Al5 Cu1 Ti4 [P4/mmm] / EAM (force field) / volume per atom 17 A^3/atom
Br4 Cl2 Pd1 Tl2 [I4/mmm] / PBEsol / volume per atom 27 A^3/atom
Bi1 Na1 O1 Te1 [P4/nmm] / PBEsol / volume per atom 22 A^3/atom
scheelite-type calcium wolframate / r²SCAN / volume per atom 13 A^3/atom; vs lab value: volume = 13.04 Å³/atom (298 K, diffraction)
AlVO2(BO3) [Cc] / r²SCAN+U / volume per atom 9 A^3/atom
Cu2 Se1 Si1 Te2 [Cmc2_1] / r²SCAN / volume per atom 24 A^3/atom
Zr(HPO4)2·H2O [P21/c] / r²SCAN+rVV10 / volume per atom 11 A^3/atom
NaCo(HCO2)3 [C2] / r²SCAN+U / volume per atom 13 A^3/atom
Cu4 Te4 Ti1 [P-43m] / r²SCANh / volume per atom 24 A^3/atom
Cs3SrAg2(SCN)7 [I-42m] / r²SCAN / volume per atom 23 A^3/atom
diplatinum silicide (Pt2Si) [I4/mmm] / PET-OMAD-S (machine-learned potential) / volume per atom 14 A^3/atom; vs lab value: volume = 15.49 Å³/atom (diffraction)
Hf2 S2 Se2 Te2 Zr1 [C2/m] / rev-vdW-DF2 / volume per atom 27 A^3/atom
Ge1 Sb1 Te3 [R3m] / r²SCAN+rVV10 / volume per atom 30 A^3/atom
LiYbCd [P-6m2], -3% uniaxial strain along [11-20] / r²SCAN / volume per atom 25 A^3/atom
beta-dimagnesium silicide / HSE06 / volume per atom 21 A^3/atom; vs lab value: volume = 21.22 Å³/atom (diffraction)
Ni7 Ta1 [Fm-3m], -3% uniaxial strain along [110] / SevenNet-0 (machine-learned potential) / volume per atom 12 A^3/atom
In1 Pt1 S1 [Pmn2_1] / r²SCAN / volume per atom 20 A^3/atom
Al3 Si2 Y2 [C2/m], -3.6% biaxial strain in the (100) plane / MACE-MPA-0 (machine-learned potential) / volume per atom 18 A^3/atom; vs lab value: unstrained Al3 Si2 Y2 (C2/m): volume = 19.11 Å³/atom (293 K, diffraction)
Nb2 Se8 Ta1 W1 [P-6m2] / rev-vdW-DF2 / volume per atom 22 A^3/atom
Pb5 S4 Te1 [R-3m], +2% biaxial strain in the (11-20) plane / r²SCAN+rVV10 / volume per atom 28 A^3/atom
Ni1 Pt5 [P4/mmm], spins alternating (100) planes / r²SCAN / volume per atom 15 A^3/atom
Cs1 F6 Hg1 Na1 [P312] / r²SCAN / volume per atom 21 A^3/atom
Au1 Cu1 Mg1 Pt1 [Pmmm] / r²SCAN / volume per atom 15 A^3/atom
sodium metabismuthate (NaBiO3) [Pnma] / r²SCAN / volume per atom 13 A^3/atom; vs lab value: NaBiO3 (R-3): volume = 14.31 Å³/atom (diffraction)